DFT results

| Compound | Space group | Case | experiment | Theory | Remark | Result |
|---|---|---|---|---|---|---|
| monoclinic Hf2CoGe2 | No. 12 | - | - | r2SCAN meta-GGA | - | nearest-neighbour Co–Ge distance 2.30 angstrom; nearest-neighbour Hf–Ge distance 2.72 angstrom |
| cubic TiRuRhAl | No. 216 | - | - | r2SCAN meta-GGA | - | energy above the convex hull 0.0 meV per atom; atomization energy per atom 6.06 eV/atom; crystallographic density D_x 8.37 g/cm^3 |
| K3Li2CuF8 | P-3m1 | - | - | r2SCAN meta-GGA | - | separation of the two highest valence bands in the VBM spin channel 0.00 eV |
| hexagonal Zr9Mo4Co | No. 194 | - | - | r2SCAN meta-GGA | - | n(Zr 4d) per atom summed over filled states 3.0; centroid of the occupied Zr 4d PDOS (E_F = 0) -1.58 eV; n(Mo 4d) per atom summed over filled states 5.3; centroid of the occupied Mo 4d PDOS (E_F = 0) -2.03 eV; n(Co 3d) per atom summed over filled states 7.9; centroid of the occupied Co 3d PDOS (E_F = 0) -1.94 eV |
| orthorhombic Fr2KInBi2 | No. 72 | - | - | r2SCAN+rVV10 | - | nearest-neighbour In–Bi distance 3.01 angstrom; nearest-neighbour K–Bi distance 3.53 angstrom; nearest-neighbour Fr–Bi distance 3.90 angstrom |
| (11-20)-oriented hexagonal PdSn surface | No. 194 | 8.1 Å film | bulk PdSn (B31, Pnma): band gap 0 eV (a metal, no gap) | HSE06 hybrid DFT | - | computed electronic band gap 0.00 eV |
| orthorhombic SrMg2MoN4 | No. 31 | - | - | r2SCAN meta-GGA | - | CBM effective mass 2.40 m_0 |
| amorphous Ge22Si9Sb5Te64 (at.%) | - | - | - | r2SCAN with HSE06's shift | a learned potential made the glass; this method failed a lab check: Tauc gap, between like materials | computed Tauc band gap 0.621 eV |
| alpha-Li2IrO3 | - | - | - | RPBE | - | G (polycrystalline average) 52.4 GPa; orientation-averaged Young's modulus 136 GPa; Poisson coefficient ν in the isotropic approximation 0.295; elastic stiffness c11 213 GPa; elastic stiffness c12 78.1 GPa; elastic stiffness c13 66.1 GPa |
| monoclinic Pr2Te4O11 | No. 15 | - | - | vdW-DF3-opt2 | - | E_f -1.96 eV/atom |
| GaAl2N3 | P63mc | +0.5% biaxial strain in the (0001) plane | GaAl2N3 (alloy, P63mc): band gap 4.87 eV (film, optical transmittance and reflectance) | SCAN+rVV10 | - | computed electronic band gap 3.67 eV |
| tetragonal Sr2Cu3GaSn4 | No. 115 | - | - | r2SCAN meta-GGA | - | electric field gradient V_zz at Sr 2.51 ×10²¹ V/m²; η of the EFG at Sr 0.74; magnitude of e²qQ/h at the Sr site 18.5 MHz; highest Sr NQR frequency 2.94 MHz; electric field gradient V_zz at Ga -4.08 ×10²¹ V/m²; η of the EFG at Ga 0.00 |
| orthorhombic AgTaS3 | No. 63 | Ag-on-Ta antisite (Ag(Ta)), in the growth that favours it most | - | r2SCAN with HSE06 band edges | further charges may be stable | formation energy with the Fermi level at midgap 2.91 eV |
| MgPt2In4 | R-3m | - | - | r2SCAN meta-GGA | - | CIELAB lightness L* 86; CIELAB a* (+ red, − green) 0.00; b* (CIELAB color) 18; CIE 1976 a,b chroma 18 |
| monoclinic Ni3GaSn5 | No. 12 | - | - | r2SCAN meta-GGA | - | computed E_g^SOC 0.00 eV |
| rhombohedral KFe2SbO6 | No. 148 | - | - | r2SCAN+U | - | total magnetic moment per atom 0.00 μB per atom |
| tetragonal Fe4CoB2P | No. 140 | - | Fe4CoB2P (alloy, tetragonal Cr5B3 type, I4/mcm): saturation moment per atom 0.8387 μB (5 K, SQUID magnetometry) | r2SCAN meta-GGA | - | magnetization 1.44 T; P(E_F) -54 % |
| CsNi3FeO8 | R-3m | interstitial O | - | r2SCAN+U | - | relaxation volume of one O interstitial 5.1 Å3; change in total cell magnetisation on addition of one oxygen atom 1.34 μB; magnitude of the volume change on inserting one O atom 5.1 Å3 |
| apatite-type Sr5(AsO4)3F | - | - | - | r2SCAN meta-GGA | - | strongest IR peak position 809 cm⁻¹; IR intensity of the most intense mode 2562 km/mol; sum of IR intensities 9480 km/mol; highest polar LO phonon frequency 877 cm⁻¹ |
| CaAg3Sb2 | Immm | - | - | r2SCAN meta-GGA | - | resistivity–mean free path product along the worst axis 204 ×10⁻¹⁶ Ω m² |
| orthorhombic SrZrO3 | No. 62 | In-for-Zr substitution (In(Zr)), 1 in 8 | - | optB88-vdW | - | total spin moment m_s of the cell 0.962 μB; maximum local spin moment 0.092 μB |
| triclinic TlH2PO4 | No. 2 | - | - | r2SCAN meta-GGA | - | computed electronic band gap 4.56 eV |
| cubic KZnF3 (100) grown on cubic Ba2MgWO6 (100) | - | - | - | r2SCAN+rVV10 | - | interface separation energy 2.17 J/m^2; minimum atom–atom distance between film and substrate 1.90 angstrom; interface dipole 1.96 eV |
| La2Y | R-3m | - | - | r2SCAN meta-GGA | - | plasma frequency ω_p 3.18 eV; r.m.s. Fermi speed 3.44 ×10⁵ m/s; ρ·λ 18.1 ×10⁻¹⁶ Ω m²; minimum unscreened plasma frequency 3.10 eV; maximum Drude plasma frequency 3.35 eV; resistivity scaling figure of merit ρλ for the best axis 17.0 ×10⁻¹⁶ Ω m² |
| orthorhombic YNbRh2Sb2 | No. 31 | - | - | r2SCAN meta-GGA | - | Kurtz–Perry effective second-harmonic generation coefficient d_KP 25.4 pm/V; maximum SHG coefficient d for parallel pump and harmonic polarizations 49.9 pm/V; Miller coefficient 0.007 pm/V |
| cubic Sc4C3 | No. 220 | - | - | r2SCAN+rVV10 | - | E_f -0.67 eV/atom |
| trigonal NaRhTe2 | No. 164 | - | - | r2SCAN+rVV10 | - | CBM effective mass 0.27 m_0 |
| MgAlCrO4 | Imma | - | - | r2SCAN+U shifted to the HSE06 gap | - | refractive index n (λ → ∞) 1.83; ε_inf 3.34; index of refraction at 589 nm 1.85; optical anisotropy Δn in the long-wavelength limit 0.055; birefringence value (Δn) at λ = 589 nm 0.061; Abbe value 47 |
| CaAuBr4 | P21/c | - | - | r2SCAN+rVV10 | - | V/N 29.8 Å^3/atom |
| orthorhombic Ba3Zn3Ge2 | No. 63 | - | - | r2SCAN meta-GGA | - | DOS at E_F 0.48 per eV per atom |
| monoclinic V5S8 | No. 12 | - | - | r2SCAN meta-GGA | - | average Bader charge of V 1.53 e; average Bader charge of S -0.95 e |
| (001)-oriented monoclinic BeTlBr3 surface | No. 12 | 5.4 Å film | - | HISS+SOC | - | computed electronic band gap 4.77 eV |